First-principles data

- Cr2Pt9Ag (space group P4/mmm): r2SCAN meta-GGA E above hull 17 meV per atom, atomisation energy per atom 5.31 eV/atom, N(E$_{F}$) 1.14 per eV per atom, bare electronic specific heat coefficient γ 32.2 mJ/(mol K²), density ρ 18.01 g/cm³, E$_{form}$ (SOC) -0.212 eV/atom
- Ca4Ir8As7 (space group P21/m): r2SCAN meta-GGA E above hull 0.0 meV per atom, atomisation energy per atom 5.22 eV/atom, N(E$_{F}$) 0.42 per eV per atom, bare electronic specific heat coefficient γ 19.0 mJ/(mol K²), density ρ 10.43 g/cm³, E$_{form}$ (SOC) -0.711 eV/atom
- MnCoAl$_{2}$ (space group P4/mmm): r2SCAN meta-GGA E above hull 20 meV per atom, atomisation energy per atom 4.20 eV/atom, N(E$_{F}$) 0.33 per eV per atom, bare electronic specific heat coefficient γ 3.12 mJ/(mol K²), density ρ 5.62 g/cm³
- La5Cu4Ag (space group P4/mmm): r2SCAN meta-GGA E above hull 44 meV per atom, atomisation energy per atom 3.95 eV/atom, N(E$_{F}$) 0.75 per eV per atom, bare electronic specific heat coefficient γ 17.6 mJ/(mol K²), density ρ 7.04 g/cm³
- SrPF (space group Cmcm): r2SCAN meta-GGA E above hull 26 meV per atom, atomisation energy per atom 4.59 eV/atom, N(E$_{F}$) 0.14 per eV per atom, bare electronic specific heat coefficient γ 0.96 mJ/(mol K²), density ρ 3.97 g/cm³
- Ca$_{2}$Ir$_{2}$Ga$_{3}$ (space group C2/m): r2SCAN meta-GGA E above hull 12 meV per atom, atomisation energy per atom 4.52 eV/atom, N(E$_{F}$) 0.39 per eV per atom, bare electronic specific heat coefficient γ 6.51 mJ/(mol K²), density ρ 8.18 g/cm³, E$_{form}$ (SOC) -0.663 eV/atom
- LaBi$_{2}$Sb$_{2}$ (space group Cmcm): r2SCAN+rVV10 E above hull 100 meV per atom, atomisation energy per atom 3.51 eV/atom, N(E$_{F}$) 0.37 per eV per atom, bare electronic specific heat coefficient γ 4.30 mJ/(mol K²), density ρ 8.44 g/cm³, E$_{form}$ (SOC) -0.528 eV/atom
- NpPuO$_{6}$Br$_{2}$ (space group C2/m): r2SCAN+U E above hull 141 meV per atom, N(E$_{F}$) 0.29 per eV per atom, bare electronic specific heat coefficient γ 6.9 mJ/(mol K²), density ρ 5.77 g/cm³, density of states at the Fermi level with spin-orbit coupling 0.32 per eV per atom
- Ti2CuZn6 (space group Cmmm): r2SCAN meta-GGA E above hull 99 meV per atom, atomisation energy per atom 2.59 eV/atom, N(E$_{F}$) 0.48 per eV per atom, bare electronic specific heat coefficient γ 10.26 mJ/(mol K²), density ρ 6.97 g/cm³
- ordered LaMg$_{0.75}$Zn$_{0.25}$ (space group P4/mmm): r2SCAN meta-GGA E above hull 4 meV per atom, atomisation energy per atom 2.97 eV/atom, N(E$_{F}$) 1.00 per eV per atom, bare electronic specific heat coefficient γ 4.72 mJ/(mol K²), density ρ 4.78 g/cm³
- Ca2Rh2Ge (space group Fdd2): r2SCAN meta-GGA E above hull 13 meV per atom, atomisation energy per atom 4.48 eV/atom, N(E$_{F}$) 0.40 per eV per atom, bare electronic specific heat coefficient γ 4.75 mJ/(mol K²), density ρ 5.70 g/cm³
- Pd$_{13}$B$_{2}$ (space group P$\bar{1}$): r2SCAN meta-GGA E above hull 18 meV per atom, atomisation energy per atom 4.55 eV/atom, N(E$_{F}$) 0.72 per eV per atom, bare electronic specific heat coefficient γ 25.5 mJ/(mol K²), density ρ 11.03 g/cm³
- LaCu9Si4 (space group I4/mcm): r2SCAN meta-GGA E above hull 0.0 meV per atom, atomisation energy per atom 4.42 eV/atom, N(E$_{F}$) 0.20 per eV per atom, bare electronic specific heat coefficient γ 6.7 mJ/(mol K²), density ρ 7.29 g/cm³
- NiRh2Zn4 (space group I4/mmm): r2SCAN meta-GGA E above hull 30 meV per atom, atomisation energy per atom 3.42 eV/atom, N(E$_{F}$) 0.17 per eV per atom, bare electronic specific heat coefficient γ 2.80 mJ/(mol K²), density ρ 8.83 g/cm³
- CaCoGa$_{2}$ (space group Cmcm): r2SCAN meta-GGA E above hull 125 meV per atom, atomisation energy per atom 3.45 eV/atom, N(E$_{F}$) 0.67 per eV per atom, bare electronic specific heat coefficient γ 6.28 mJ/(mol K²), density ρ 5.47 g/cm³
- CaTaN$_{2}$ (space group R$\bar{3}$m): r2SCAN meta-GGA E above hull 16 meV per atom, atomisation energy per atom 6.34 eV/atom, N(E$_{F}$) 0.31 per eV per atom, bare electronic specific heat coefficient γ 2.88 mJ/(mol K²), density ρ 8.61 g/cm³, E$_{form}$ (SOC) -1.428 eV/atom [experiment: formation enthalpy -643.7 kJ/mol (powder, high-temperature oxide melt drop solution calorimetry)]